Formula; Symmetry; Theory; Result; experimental value
CoZrSbO6; P42nm; r2SCAN+U and HSE06; "elastic stiffness C11 267 GPa; elastic stiffness C12 172 GPa; elastic stiffness C13 152 GPa; elastic stiffness C33 395 GPa; elastic stiffness C44 96.0 GPa; elastic stiffness C66 191 GPa"; -
In₂Li₂GeS₆; #9; DFT-r2SCAN; "elastic stiffness C44 16.5 GPa; elastic stiffness C55 20.1 GPa; elastic stiffness C66 19.2 GPa; elastic stiffness C15 -4.9 GPa; elastic stiffness C25 -1.4 GPa; elastic stiffness C35 -3.6 GPa"; -
α-arsenic; -; r2SCAN+rVV10; "elastic stiffness C11 139 GPa; elastic stiffness C12 48.2 GPa; elastic stiffness C13 31.6 GPa; elastic stiffness C33 28.1 GPa; elastic stiffness C44 39.1 GPa; elastic stiffness C14 -24.7 GPa"; C11 130.2 GPa (single crystal, ultrasonic pulse echo), C12 19.7 GPa (α-As), C13 62.3 GPa (295 K, quoted from Pace et al.), C33 59.1 GPa (α-As), C44 22.5 GPa (trigonal, single crystal, 298 K)
Sn₃ZnLa₁₂; #123; DFT-r2SCAN; "elastic stiffness C11 63.0 GPa; elastic stiffness C12 30.8 GPa; elastic stiffness C13 30.2 GPa; elastic stiffness C33 58.9 GPa; elastic stiffness C44 24.2 GPa; elastic stiffness C66 26.8 GPa"; -
Pd₅Nb; #65; DFT-r2SCAN; "elastic stiffness C11 272 GPa; elastic stiffness C12 162 GPa; elastic stiffness C13 157 GPa; elastic stiffness C22 268 GPa; elastic stiffness C23 155 GPa; elastic stiffness C33 275 GPa"; -
Al₄Ga₂PdCa; #123; DFT-r2SCAN; "elastic stiffness C11 159 GPa; elastic stiffness C12 23.1 GPa; elastic stiffness C13 69.2 GPa; elastic stiffness C33 132 GPa; elastic stiffness C44 55.6 GPa; elastic stiffness C66 39.8 GPa"; -
Ca7Pd2Ag2; Imm2; DFT-r2SCAN; "elastic stiffness C11 50.1 GPa; elastic stiffness C12 31.9 GPa; elastic stiffness C13 30.3 GPa; elastic stiffness C22 46.6 GPa; elastic stiffness C23 22.3 GPa; elastic stiffness C33 49.1 GPa"; -
V2Ni8Rh; C2/m; DFT-r2SCAN; "elastic stiffness C11 388 GPa; elastic stiffness C12 191 GPa; elastic stiffness C13 113 GPa; elastic stiffness C22 319 GPa; elastic stiffness C23 185 GPa; elastic stiffness C33 384 GPa"; -